DFT results

ThOS (P4/nmm), on the r2SCAN structure by mBJ → calculated bandgap 1.91 eV; vs measured: optical gap 2.22 eV (at an unstated temperature, by optical absorption, on a single crystal)
Sn2CdBr6 (P-31m) by HSE06 → calculated bandgap 3.00 eV
Sn₂MgSe₃ (C2/m), Imm2 order by HSE06 → calculated bandgap 0.43 eV
Ti₇MnSr₆Ba₂O₂₂ (Cmm2) by HSE06 → calculated bandgap 1.24 eV
Cs₂SiCl₆ (Fm3̄m) by HSE06 → calculated bandgap 4.61 eV
BiSbTe₂S (R3m) by HSE06 → calculated bandgap 0.64 eV
Cu₂Ni₉Fe (P4/mmm) by r²SCAN → calculated bandgap 0.00 eV
TiRu3 (Pm-3m) by HSE06 → calculated bandgap 0.00 eV
Bi₂Se₂S (Pnma) by r2SCAN+rVV10 → calculated bandgap 1.27 eV
BaLa2Rh (R-3m) by r²SCAN → calculated bandgap 0.00 eV
gahnite (Al₂ZnO₄), -0.5% uniaxial strain along [110] by LAK → calculated bandgap 5.01 eV
LiAlC₂N₄ (Pbcn) by GW (G0W0 from r2SCAN) → calculated bandgap 6.34 eV
Pt₂Ni₃ (Fdd2) by HSE06 → calculated bandgap 0.00 eV
wurtzite BeTe (P63mc) by HSE06+D3 → calculated bandgap 2.75 eV; vs measured: BeTe (F-43m): band gap 2.8 eV (indirect)
Pd₃Zr (I4/mmm), on the lattice of TaPd3 by HSE06 → calculated bandgap 0.00 eV
ordered Na₀.₅Li₀.₅BeAs (P3̄m1) by HSE12 → calculated bandgap 2.28 eV
C22H24O4 (P-1) by LDA → calculated bandgap 2.42 eV
BeCeLaN₃ (P2₁/m) by HSE06 → calculated bandgap 1.44 eV
YAgSe2 (P212121), (001) surface, 6.8 Å film by optB88-vdW → calculated bandgap 2.38 eV
Np₂O₉P₂ (Cmce) by HSE06 → calculated bandgap 3.39 eV
Li2ZnGeS4 (Pmn21) by G0W0 with spin-orbit coupling → calculated bandgap 4.08 eV; vs measured: Li2ZnGeS4 (β, monoclinic, Pc): band gap 3.49 eV
PbLiNaGeBr₆ (R3) by rSCAN → calculated bandgap 3.40 eV
SnPbAg₂O₄ (P6̄m2) by r²SCAN (remark: doubtful) → calculated bandgap 0.40 eV
NpCeLi₂Se₄ (P2/m) by HSE06 → calculated bandgap 1.37 eV